Simulation summary

LaEuTe$_4$ [P4mm, tetragonal] by HSE06 hybrid DFT => calculated band gap 0.00 eV
Sr$_4$PdIn$_3$ [Pmm2, orthorhombic] by r2SCAN meta-GGA => shear modulus 14.8 GPa, Young's modulus 38.1 GPa, Poisson ratio 0.29, density 4.89 g/cm³, hydrostatic bulk modulus 28.9 GPa, universal anisotropy index 0.71
HfRhPdGa [I-4m2, tetragonal] by r2SCAN meta-GGA => formation energy -0.84 eV/atom
Nb$_2$Se$_9$ [P-1, triclinic], neutral Nb monovacancy (V$_\text{Nb}$), under Nb-rich conditions, 2i site with fractional coordinates 0.08, 0.14, 0.1 by r2SCAN+rVV10 => unrelaxed formation energy 5.54 eV, change of net moment 1 μB
YScAsSe [R3m, rhombohedral] by r2SCAN meta-GGA => colour CIELAB (L*) 59, colour CIELAB (a*) 4, colour CIELAB (b*) -7, colour CIELAB (C*) 8
NaMgGaF$_6$ [P-31c, trigonal] by r2SCAN with spin–orbit coupling => valence spin splitting 0.00 meV, valence spin splitting coefficient α 0.00 eV Å, conduction spin splitting 0.00 meV, conduction spin splitting coefficient α 0.00 eV Å
Y2CuSi [Amm2] by r2SCAN meta-GGA => shear modulus 49.0 GPa, Young's modulus 121 GPa, Poisson ratio 0.24, density 5.04 g/cm³, hydrostatic bulk modulus 77.3 GPa, universal anisotropy index 0.20
1L-PdSe$_2$ contacted by ZrSiTe by r2SCAN+rVV10 with HSE06 band edges (remark: this method failed a lab check: a barrier's change between two contacts, against spectra) => electron barrier 1.22 eV, hole barrier 1.02 eV
wolframite-type GaTaO$_4$ [P2/c, monoclinic], La on the Ta site (La$_\text{Ta}$), sublattice concentration 1/8 by HSE06 hybrid DFT => calculated widest gap near the Fermi level 3.350 eV, calculated gap between filled and empty levels 0.830 eV, net spin moment of the cell 2 μB, largest spin moment on one atom 0.459 μB; vs observed: undoped GaTaO4 (P2/c): band gap 4.61 eV (powder, diffuse reflectance)
Ba$_2$MgSn$_7$ [P-4m2, tetragonal] by r2SCAN meta-GGA => colour CIELAB (L*) 83, colour CIELAB (a*) -1, colour CIELAB (b*) 1, colour CIELAB (C*) 2
FeZrTe [F-43m], at 600 K by r2SCAN meta-GGA => median free path (heat carriers) 19 nm, median speed (heat carriers) 3.1 km/s, median lifetime (heat carriers) 5.5 ps
Mn$_2$Fe$_3$Ge [P2/c, monoclinic] by r2SCAN meta-GGA => density 7.98 g/cm³, energy above competing phases 160 meV/atom, cohesive energy 3.99 eV/atom, states at Fermi level 0.51 per eV per atom
Ta$_3$Nb$_4$W [P4/mmm, tetragonal] by r2SCAN meta-GGA => interband ε2 (0.5 eV) 33, interband ε2 (0.75 eV) 11, interband ε2 (1 eV) 7.3, interband ε2 (1.25 eV) 7.6, interband ε2 (1.5 eV) 10, interband ε2 (2 eV) 15
YCo$_3$Si$_2$ [Imma, orthorhombic] by r2SCAN meta-GGA => elastic constant (C44) 134 GPa, elastic constant (C55) 115 GPa, elastic constant (C66) 115 GPa
87R-SiC by r2SCAN meta-GGA => bulk over shear modulus 1.12, longitudinal sound speed 12.4 km/s, transverse sound speed 7.93 km/s, mean sound speed 8.72 km/s, Debye temperature 1191 K, minimum lattice thermal conductivity 3.3 W/(m K); vs observed: SiC (phase not stated): longitudinal speed of sound 11400 m/s (ceramic, sintered plate, average of nine points, ultrasonic pulse-echo), transverse speed of sound 7600 m/s (ceramic, 1.8% porosity), Debye temperature 1200 K (298 K)
La3Y2Mg3 [Immm], (011) surface, ending in half a plane of Mg over La and Y by r2SCAN meta-GGA => outer atoms move out from slab middle (Mg) -0.17 Å